First-principles data

crystal	symmetry	system	measured	theory	remark	result
Ba2MgSbAs	#36	temperature: 300 K	-	r2SCAN+rVV10	-	κL along a 1.8 W m-1 K-1; lattice thermal conductivity along the b axis 0.90 W m-1 K-1; lattice thermal conductivity κl in the c direction 1.5 W m-1 K-1
CaMnSe2	#166	temperature: 600 K	-	r²SCAN	-	κL along a 1.2 W m-1 K-1; lattice thermal conductivity along the b axis 1.2 W m-1 K-1; lattice thermal conductivity κl in the c direction 1.5 W m-1 K-1
FeSeS	#31	temperature: 300 K	-	r²SCAN	-	lattice thermal conductivity 29 W m-1 K-1; isotopically pure lattice thermal conductivity 32 W m-1 K-1; κL at 100 nm grain size 17 W m-1 K-1; lattice thermal diffusivity αL 12 mm²/s; volumetric heat capacity at constant volume 2.40 MJ/(m³ K); heat-capacity-weighted phonon–phonon linewidth in per cent of frequency 0.24
BaBi2Ga2O7	#5	temperature: 300 K	-	r²SCAN	-	κL along a 1.8 W m-1 K-1; lattice thermal conductivity along the b axis 1.4 W m-1 K-1; lattice thermal conductivity κl in the c direction 1.3 W m-1 K-1
La2FeGaO6	P21/c	at 300 K	-	r2SCAN+U	-	κL along a 5.4 W m-1 K-1; lattice thermal conductivity along the b axis 4.4 W m-1 K-1; lattice thermal conductivity κl in the c direction 4.7 W m-1 K-1
Cs2Li2GeO4	P-1	at 300 K	-	r²SCAN	-	κL along a 1.3 W m-1 K-1; lattice thermal conductivity along the b axis 1.2 W m-1 K-1; lattice thermal conductivity κl in the c direction 0.79 W m-1 K-1
AgMnInTe3	#8	temperature: 300 K	-	r2SCAN+rVV10	-	κL along a 1.7 W m-1 K-1; lattice thermal conductivity along the b axis 2.0 W m-1 K-1; lattice thermal conductivity κl in the c direction 1.6 W m-1 K-1
Zn2PdO4	#74	temperature: 600 K	-	r²SCAN	-	κL along a 6.0 W m-1 K-1; lattice thermal conductivity along the b axis 9.6 W m-1 K-1; lattice thermal conductivity κl in the c direction 6.5 W m-1 K-1
Ba3VS5	#62	temperature: 300 K	-	r2SCAN+rVV10	-	lattice thermal conductivity 0.92 W m-1 K-1; isotopically pure lattice thermal conductivity 0.93 W m-1 K-1; κL at 100 nm grain size 0.74 W m-1 K-1; lattice thermal diffusivity αL 0.66 mm²/s; volumetric heat capacity at constant volume 1.40 MJ/(m³ K); heat-capacity-weighted phonon–phonon linewidth in per cent of frequency 3.7
calcium thioaluminate	#70	temperature: 300 K	-	r²SCAN	-	κL along a 3.4 W m-1 K-1; lattice thermal conductivity along the b axis 2.4 W m-1 K-1; lattice thermal conductivity κl in the c direction 1.5 W m-1 K-1
RuTa2O7F	#65	temperature: 300 K	-	r²SCAN	-	κL along a 12 W m-1 K-1; lattice thermal conductivity along the b axis 14 W m-1 K-1; lattice thermal conductivity κl in the c direction 17 W m-1 K-1
Cu3ZnCr8Se16	R3m	at 300 K	-	r²SCAN	metallic, and in good metals electrons carry most of the heat; the lattice part leaves out scattering by electrons, so may be too high	κL along a 10 W m-1 K-1; lattice thermal conductivity along the b axis 10 W m-1 K-1; lattice thermal conductivity κl in the c direction 11 W m-1 K-1
Bi2W3O10(TeO3)2	#15	temperature: 600 K	-	r²SCAN	-	κL along a 1.1 W m-1 K-1; lattice thermal conductivity along the b axis 1.1 W m-1 K-1; lattice thermal conductivity κl in the c direction 0.97 W m-1 K-1
BaSrTeSe	R3m	at 300 K	-	r2SCAN+rVV10	-	κL along a 5.0 W m-1 K-1; lattice thermal conductivity along the b axis 5.0 W m-1 K-1; lattice thermal conductivity κl in the c direction 5.6 W m-1 K-1
Rb2Mn3Se4	Ibam	at 300 K	-	r2SCAN+rVV10	-	κL along a 1.7 W m-1 K-1; lattice thermal conductivity along the b axis 1.6 W m-1 K-1; lattice thermal conductivity κl in the c direction 1.0 W m-1 K-1
InF2	#15	temperature: 300 K	-	r²SCAN	-	κL along a 0.91 W m-1 K-1; lattice thermal conductivity along the b axis 0.97 W m-1 K-1; lattice thermal conductivity κl in the c direction 1.1 W m-1 K-1
ZnGa2Se2S2	#5	temperature: 600 K	-	r²SCAN	-	lattice thermal conductivity 4.9 W m-1 K-1; isotopically pure lattice thermal conductivity 5.0 W m-1 K-1; κL at 100 nm grain size 2.9 W m-1 K-1; lattice thermal diffusivity αL 2.7 mm²/s; volumetric heat capacity at constant volume 1.79 MJ/(m³ K); heat-capacity-weighted phonon–phonon linewidth in per cent of frequency 2.4
Na2AgP2O7	#15	temperature: 300 K	-	r²SCAN	-	lattice thermal conductivity 1.6 W m-1 K-1; isotopically pure lattice thermal conductivity 1.6 W m-1 K-1; κL at 100 nm grain size 1.3 W m-1 K-1; lattice thermal diffusivity αL 0.74 mm²/s; volumetric heat capacity at constant volume 2.16 MJ/(m³ K); heat-capacity-weighted phonon–phonon linewidth in per cent of frequency 4.1
AgFeO4	#2	temperature: 300 K	-	r2SCAN+U	-	κL along a 4.2 W m-1 K-1; lattice thermal conductivity along the b axis 5.5 W m-1 K-1; lattice thermal conductivity κl in the c direction 4.9 W m-1 K-1
CdIn4Sb4Se	#160	temperature: 300 K	-	r2SCAN+rVV10	-	lattice thermal conductivity 6.6 W m-1 K-1; isotopically pure lattice thermal conductivity 6.6 W m-1 K-1; κL at 100 nm grain size 2.9 W m-1 K-1; lattice thermal diffusivity αL 5.5 mm²/s; volumetric heat capacity at constant volume 1.20 MJ/(m³ K); heat-capacity-weighted phonon–phonon linewidth in per cent of frequency 1.7
MgVF4	#65	temperature: 600 K	-	r2SCAN+U	-	lattice thermal conductivity 7.4 W m-1 K-1; isotopically pure lattice thermal conductivity 7.4 W m-1 K-1; κL at 100 nm grain size 6.5 W m-1 K-1; lattice thermal diffusivity αL 2.2 mm²/s; volumetric heat capacity at constant volume 3.37 MJ/(m³ K); heat-capacity-weighted phonon–phonon linewidth in per cent of frequency 3.4
Y6NiSi2S14	#143	temperature: 600 K	-	r²SCAN	-	κL along a 1.0 W m-1 K-1; lattice thermal conductivity along the b axis 1.0 W m-1 K-1; lattice thermal conductivity κl in the c direction 1.1 W m-1 K-1
SnGe2Se3	P3m1	at 300 K	-	r2SCAN+rVV10	-	κL along a 1.6 W m-1 K-1; lattice thermal conductivity along the b axis 1.6 W m-1 K-1; lattice thermal conductivity κl in the c direction 1.1 W m-1 K-1
NdSBr	P21/c	at 300 K	-	r2SCAN+rVV10	-	lattice thermal conductivity 2.0 W m-1 K-1; isotopically pure lattice thermal conductivity 2.1 W m-1 K-1; κL at 100 nm grain size 1.6 W m-1 K-1; lattice thermal diffusivity αL 1.5 mm²/s; volumetric heat capacity at constant volume 1.40 MJ/(m³ K); heat-capacity-weighted phonon–phonon linewidth in per cent of frequency 2.1
VO2	P4/ncc	at 300 K	VO2 (P21/c): thermal conductivity = 3.5 W/(m K) (polycrystal, 99% dense, 295 K, laser flash)	r2SCAN+U	-	κL along a 6.9 W m-1 K-1; lattice thermal conductivity along the b axis 6.9 W m-1 K-1; lattice thermal conductivity κl in the c direction 12 W m-1 K-1
chalcopyrite lithium aluminum telluride	-	temperature: 300 K	-	r2SCAN+rVV10	-	κL along a 5.6 W m-1 K-1; lattice thermal conductivity along the b axis 5.6 W m-1 K-1; lattice thermal conductivity κl in the c direction 7.6 W m-1 K-1
RuSbAs	Pmn21	at 300 K	-	r²SCAN	-	κL along a 27 W m-1 K-1; lattice thermal conductivity along the b axis 22 W m-1 K-1; lattice thermal conductivity κl in the c direction 24 W m-1 K-1
LiGa(SeO3)2	#122	temperature: 600 K	-	r²SCAN	-	lattice thermal conductivity 1.7 W m-1 K-1; isotopically pure lattice thermal conductivity 1.8 W m-1 K-1; κL at 100 nm grain size 1.6 W m-1 K-1; lattice thermal diffusivity αL 0.64 mm²/s; volumetric heat capacity at constant volume 2.74 MJ/(m³ K); heat-capacity-weighted phonon–phonon linewidth in per cent of frequency 5.3
AgCu2TaSe4	P-42m	at 600 K	-	r2SCAN+rVV10	-	lattice thermal conductivity 1.7 W m-1 K-1; isotopically pure lattice thermal conductivity 1.8 W m-1 K-1; κL at 100 nm grain size 1.1 W m-1 K-1; lattice thermal diffusivity αL 1.0 mm²/s; volumetric heat capacity at constant volume 1.69 MJ/(m³ K); heat-capacity-weighted phonon–phonon linewidth in per cent of frequency 4.8
KMgBO3	#198	temperature: 600 K	-	r²SCAN	-	lattice thermal conductivity 1.4 W m-1 K-1; isotopically pure lattice thermal conductivity 1.5 W m-1 K-1; κL at 100 nm grain size 1.3 W m-1 K-1; lattice thermal diffusivity αL 0.53 mm²/s; volumetric heat capacity at constant volume 2.73 MJ/(m³ K); heat-capacity-weighted phonon–phonon linewidth in per cent of frequency 7.1
Li4NCl	#166	temperature: 300 K	-	r²SCAN	-	lattice thermal conductivity 3.4 W m-1 K-1; isotopically pure lattice thermal conductivity 3.5 W m-1 K-1; κL at 100 nm grain size 2.9 W m-1 K-1; lattice thermal diffusivity αL 1.3 mm²/s; volumetric heat capacity at constant volume 2.59 MJ/(m³ K); heat-capacity-weighted phonon–phonon linewidth in per cent of frequency 5.4
Ba3Al2S6	#15	temperature: 600 K	-	r2SCAN+rVV10	-	κL along a 0.76 W m-1 K-1; lattice thermal conductivity along the b axis 0.50 W m-1 K-1; lattice thermal conductivity κl in the c direction 0.64 W m-1 K-1